Formula	Symmetry	System	measured	Method	Remark	Result
V3Si	P63/mmc	-	-	DFT (PBE)	-	site magnetic moment (max.) 0.19 μ_B; saturation magnetization 0.15 T; unsigned degree of spin polarisation at EF 21 %; magnetic energy difference ΔE = E_other − EFM (lowest-energy other order) 3 meV per magnetic atom
HfPtGe	Pnma	-	-	r2SCAN meta-GGA	-	cell volume per atom 17 Å^3/atom
hcp Sc	P63/mmc	-	bulk modulus = 56.6 GPa (α, close-packed hexagonal, 300 K)	DFT (PBEsol)	-	bulk elastic modulus 57 GPa
Lu2Mn2O7	Fd-3m	-	saturation moment per atom = 0.4727 μB (powder, 5 K, magnetization versus field)	r²SCAN+U	the magnetic order is undecided	site magnetic moment (max.) 2.69 μ_B; saturation magnetization 0.59 T
Bi2ZnO6	P4_2/mnm	-	-	r2SCAN meta-GGA	-	ρ_calc 8.35 g/cm^3; energy relative to competing phases 48 meV per atom; E_coh per atom 3.62 eV/atom
TlTcO3	Fd-3m	double counting: following, kelvin: 600	-	PBEsol+DMFT at 600 K, paramagnetic	-	charge gap of the paramagnetic DMFT solution 0.0 eV; DMFT quasiparticle mass enhancement m*/mb 2.5; Sommerfeld constant per formula unit calculated within DMFT 31.9 mJ/(mol K²); largest dynamically screened local magnetic moment along a single axis in the paramagnetic phase (DMFT) 1.2 μ_B; max. local √⟨m_z²⟩ (DMFT) 2.04 μ_B
Li2Hg2O3	Cmcm	-	-	r2SCAN meta-GGA	-	ρ_calc 7.36 g/cm^3; energy relative to competing phases 45 meV per atom; E_coh per atom 2.93 eV/atom
Rb4ClF3	Pm-3m	-	-	DFT (PBEsol)	-	conduction-band effective mass 0.47 m₀
NbMoCN	P3m1	(11-20) surface, 4.4 Å film	-	DFT (PBE)	-	E_vac − EF 4.0 eV
PbLuInS4	Pnma	-	-	r2SCAN meta-GGA	-	cell volume per atom 23 Å^3/atom
Lu2AuO2Br3	P2_1/m	-	-	r2SCAN meta-GGA	-	E_form -2.3 eV/atom
BiSbO4	Cmmm	biaxial ε∥ = -0.8%, (001) plane	-	DFT (PBEsol)	-	maximum first-shell Bi–neighbour separation r_max 2.369 Å; lattice strain Δd/d0 of the (001) planes 0.613 %
TaVWC2	R3m	-	-	DFT (PBEsol)	-	lowest q = 0 optical phonon frequency ν_opt (minus sign if imaginary) 99.89 cm^-1; ρab (phonon-limited, 300 K) 40.51 micro-ohm cm; phonon-limited resistivity along the c axis at 300 K 24.66 micro-ohm cm; electron-phonon coupling parameter 0.929; electronic mean free path at T = 300 K 2.617 nm
CsTaCl6	P6_3mc	-	-	HSEsol	-	magnetic moment 0.0 Bohr magnetons per atom
ordered W0.625Mo0.375	R32	-	-	AM05	-	E_form 0.1 eV/atom
TiGe2O6	C2	-	-	DFT (PBE)	-	ρ_calc 3.31 g/cm^3; energy relative to competing phases 14 meV per atom; E_coh per atom 5.56 eV/atom
Pd2GaSb	P-6m2	-	-	DFT-LDA	-	E_form -0.5 eV/atom
TiTa2Os2	I4/mmm	-	-	DFT (PBE)	-	ρ_calc 16.31 g/cm^3; energy relative to competing phases 22 meV per atom; E_coh per atom 8.13 eV/atom; density of states at the Fermi energy 0.49 per eV per atom
rutile SnO2	P42/mnm	at 4 GPa	-	GLLB-SC	-	directionally averaged hole effective mass (harmonic mean) 1.646 m₀
MoAl3B8	Fmmm	-	-	r2SCAN meta-GGA	-	cell volume per atom 8 Å^3/atom
Sb(SeO3)F	P2_1/m	-	-	HSE06 hybrid DFT	-	calculated Eg 4.8 eV
PbFCl-type CaHCl	-	-	volume = 16.96 Å³/atom (diffraction)	HSE06 hybrid DFT	-	cell volume per atom 17 Å^3/atom
L21 Co2CrAl	-	-	-	r²SCAN+rVV10	-	ρ_calc 7.24 g/cm^3; energy relative to competing phases 72 meV per atom; E_coh per atom 4.56 eV/atom; density of states at the Fermi energy 0.54 per eV per atom
Ag2SrSiTe4	I222	-	-	HSE06 hybrid DFT	-	calculated Eg 0.1 eV
La2In2Br	P63/mmc	-	-	r²SCAN+rVV10	-	ρ_calc 6.40 g/cm^3; energy relative to competing phases 126 meV per atom; E_coh per atom 4.06 eV/atom; density of states at the Fermi energy 0.55 per eV per atom
PaFe2Si2	I4/mmm	-	-	DFT (PBE)	-	cell volume per atom 15 Å^3/atom
PtAg	P4/mmm	at the lattice parameters of PtZn	-	DFT (PBEsol)	-	ρ(300 K) 4 micro-ohm cm
cristobalite-like BPO4	-	-	-	PBE+D3(BJ)	-	conduction-band effective mass 0.66 m₀
Ag3V2F14	P3	-	-	r²SCAN+U	-	ρ_calc 3.81 g/cm^3; energy relative to competing phases 63 meV per atom
AgVP2Se6	P1	-	AgVP2Se6 (C2): saturation moment per atom = 0.15 μB (isothermal magnetization)	r²SCAN+rVV10	-	magnetic moment 0.2 Bohr magnetons per atom
EuNbVB6	P6mm	-	-	r2SCAN meta-GGA	-	magnetic moment 0.0 Bohr magnetons per atom
Rb3Cu3Sb2	R-3m	(0001) facet	-	HSE06, with the vacuum from r²SCAN+rVV10	-	surface IP (HSE06, most stable facet) 3.15 eV; surface electron affinity (EA) from the HSE06 hybrid functional 1.27 eV